{"compound": "orthorhombic AgHg2BS4", "space_group": "Pmn2_1", "system": "mobile holes (h⁺)", "method": "r²SCAN with spin–orbit coupling", "remark": "The undoped crystal's own electrons and holes change the coefficient by 10 μV/K or more up to 10¹⁸ per cm³ at 900 K, and the second set's often at heavier doping and lower temperature too. Those values hang on the gap, and on giving electrons and holes the same relaxation time. r2SCAN usually makes a gap too narrow. HSE06 gives these bands a gap of 1.63 eV", "S (300 K, doping 1e+18 cm⁻³) [μV K⁻¹]": 566, "S (300 K, doping 1e+19 cm⁻³) [μV K⁻¹]": 370, "S (300 K, doping 1e+20 cm⁻³) [μV K⁻¹]": 190, "S (300 K, doping 1e+21 cm⁻³) [μV K⁻¹]": 67}
{"compound": "monoclinic manganese vanadium oxide (Mn2VO5)", "space_group": "C2/c", "method": "HSE06", "E_form [eV per atom]": -2.17}
{"compound": "orthorhombic lanthanum tungsten oxide (La2W2O9)", "space_group": "Pbcn", "method": "r²SCAN", "bulk modulus [GPa]": 75}
{"compound": "tetragonal chromium nickel antimonide (CrNi9Sb2)", "space_group": "P4/mmm", "method": "r²SCAN", "E_form [eV per atom]": -0.05}
{"compound": "tetragonal HfSiS (001)/cubic Na2S (110) interface", "method": "r²SCAN+rVV10", "remark": "this method failed a lab check: work of separation", "interfacial work of separation [J/m²]": 0.302}
{"compound": "Sr2ZnCdO2Se2", "space_group": "Cm", "method": "SevenNet-0 (machine-learned potential)", "bulk modulus [GPa]": 50}
{"compound": "CaNi3ZnAl", "space_group": "P2/m", "method": "r²SCAN", "size of the Zn NMR quadrupolar coupling CQ [MHz]": 19.4, "highest pure quadrupole resonance frequency of zinc [MHz]": 5.64, "Vzz at the Al nucleus [×10²¹ V/m²]": 3.21, "asymmetry parameter η of the Al EFG tensor": 0.02, "size of the Al NMR quadrupolar coupling CQ [MHz]": 11.4, "highest pure quadrupole resonance frequency of aluminum [MHz]": 3.42}
{"compound": "monoclinic C16H17NO", "space_group": "P2_1", "method": "r²SCAN with spin–orbit coupling", "spin-splitting energy ΔE (VB) [meV]": 0.00, "conduction-band spin splitting [meV]": 0.00}
{"compound": "orthorhombic Y3O2F5", "space_group": "Pnma", "method": "r²SCAN", "ΔE_hull [meV/atom]": 0.0, "E_coh per atom [eV per atom]": 6.58, "D_calc [g/cm3]": 5.04}
{"compound": "FePdNi4", "space_group": "C2/m", "system": "(100) surface, 15.1 Å film", "method": "HSEsol", "remark": "doubtful: it includes the strain energy of another functional's geometry", "surface energy [J/m²]": 2.13}
{"compound": "orthorhombic ZrPd2Ag intermetallic", "space_group": "Pmmn", "method": "r²SCAN", "volume-specific absorption cross-section σ_abs/V of a small sphere in H₂O (400–700 nm) [μm²/μm³]": 12, "volume-specific absorption cross-section σ_abs/V of a small sphere in H₂O (700–1350 nm) [μm²/μm³]": 6.9}
{"compound": "Tb(SO3)Cl", "space_group": "Pnma", "system": "(010) surface", "method": "r²SCAN+rVV10", "remark": "4f levels left out", "surface electron affinity (semilocal DFT) [eV]": 2.07, "surface semilocal ionization energy [eV]": 7.31}
{"compound": "monoclinic SiPN3", "space_group": "P2_1", "method": "r²SCAN", "mean Si on-site force constant [N/m]": 598, "mean P on-site force constant [N/m]": 795, "mean N on-site force constant [N/m]": 488}
{"compound": "orthorhombic copper magnesium rhodium oxide (CuMgRhO4)", "space_group": "Imma", "method": "r²SCAN", "atomic volume [Å³ per atom]": 10.7}
{"compound": "γ-FeO(OH)", "space_group": "Cmc2_1", "observed": "FeO(OH) (Pnma): ordered moment = 3.8 μB (powder, for Fe, quoted from Bocquet and Kennedy)", "method": "r²SCAN+U+rVV10", "largest spin magnetic moment in an atom-centered sphere [Bohr magnetons]": 3.97, "energy difference E_non-AM − EAM between the most stable non-altermagnetic and altermagnetic orders [meV per magnetic atom]": -98}
{"compound": "P-3m1 La2O3(0001) on P-6m2 GaSe(0001)", "method": "r²SCAN+rVV10 with HSE06 band edges", "valence band offset of La2O3 with respect to GaSe [eV]": -1.20, "conduction band offset of La2O3 with respect to GaSe [eV]": 2.29}